Formula & Space group & System & Method & Remark & Result & lab value \\
\hline
RhBi$_{2}$ & P31m, no. 157 & - & DFT (r2SCAN) & - & atomic volume 26.0 Å³ per atom & RhBi2 (P21/c): volume = 24.14 Å³/atom (diffraction) \\
CaEuCl$_{4}$ & Cmmm, no. 65 & - & r2SCAN+rVV10 & - & atomic volume 30.0 Å³ per atom & - \\
HfTe$_{4}$ & P4/mcc, no. 124 & (110) surface plane, Te termination above Te and Hf & r2SCAN+rVV10 & - & outward displacement of the outermost Te atoms relative to the slab centre -0.10 Å & - \\
Cs$_{12}$Zn$_{5}$GeSe$_{12}$ & P1, no. 1 & - & hybrid DFT (HSE06) & - & calculated band gap 2.86 eV & - \\
LaZnSbO & P4/nmm, no. 129 & Zn vacancy ($\mathrm{V_{Zn}}$) & r2SCAN with HSE06 band edges & - & (0/-1) defect level above the top of the valence band 0.01 eV; (0/-1) defect level below the bottom of the conduction band 0.57 eV; (-1/-2) defect level above the top of the valence band 0.05 eV; (-1/-2) defect level below the bottom of the conduction band 0.53 eV & - \\
CaCuMg6O8 & P4/mmm & - & r2SCAN+U & - & Cu 3d orbital occupancy per atom 9.3; occupied Cu 3d band centre relative to E$_{F}$ -4.19 eV; O 2p orbital occupancy per atom 5.4; occupied O 2p band centre relative to E$_{F}$ -3.54 eV & - \\
Gd$_{16}$Ir$_{4}$In$_{4}$O & F$\bar{4}$3m, no. 216 & - & DFT (r2SCAN) & - & total spin magnetization with SOC 15.12 μB per formula unit & - \\
Cs$_{2}$TeO$_{3}$ & P321, no. 150 & - & r2SCAN and r2SCAN+rVV10 & - & largest electro-optic tensor element r$_{ij}$ 2.82 pm/V; largest product of the cubed refractive index and the Pockels coefficient 14.0 pm/V; maximum electro-optic figure of merit n³r/ε (ε along the field) 1.67 pm/V & - \\
La2RhAuC & P4/mmm & - & DFT (r2SCAN) & - & heat of formation -0.64 eV atom⁻¹ & - \\
chalcopyrite CuGaS2 & I-42d & temperature: 300 & r2SCAN+rVV10 & - & lattice thermal conductivity κ$_{L}$ in the c direction at room temperature from the phonon BTE with the r2SCAN functional 13.45 W/mK & thermal conductivity = 9.3 W/(m K) (295 K) \\
WBS3 & R3m & - & HSE06+D3 & - & calculated band gap 1.67 eV & - \\
La$_{2}$Sb$_{5}$ & P2$_{1}$/m, no. 11 & 121Sb Mössbauer spectroscopy & r2SCAN+rVV10 & - & average isomer shift relative to InSb -0.91 mm/s & - \\
Ca$_{3}$IrN$_{3}$ & Cmcm, no. 63 & - & DFT (r2SCAN) & - & average on-site IFC (Ca) 114 N/m; average on-site IFC (Ir) 399 N/m; average on-site IFC (N) 177 N/m & - \\
RbPaS$_{3}$ & Pm$\bar{3}$m, no. 221 & native Pa interstitial ($\mathrm{Pa_{i}}$) & r2SCAN+rVV10 with HSE06 band edges & further charges may be stable & no. of unpaired e⁻ (charge +5) 0.00; no. of unpaired e⁻ (charge +4) 1; no. of unpaired e⁻ (charge +3) 2; no. of unpaired e⁻ (charge 0) 3 & - \\
RaSrMgWO6 & F-43m & - & DFT (r2SCAN) & - & magnitude of e²qQ/h at the O site 0.912 MHz; highest O NQR frequency 0.246 MHz & - \\
CaCo$_{2}$Zn$_{9}$ & I4$_{1}$/amd, no. 141 & - & DFT (r2SCAN) & - & V$_{zz}$ at the Ca nucleus 0.29 ×10²¹ V/m²; η of the EFG at Ca 0.00; magnitude of e²qQ/h at the Ca site 0.282 MHz; highest Ca NQR frequency 0.061 MHz; V$_{zz}$ at the Co nucleus 6.45 ×10²¹ V/m²; η of the EFG at Co 0.96 & - \\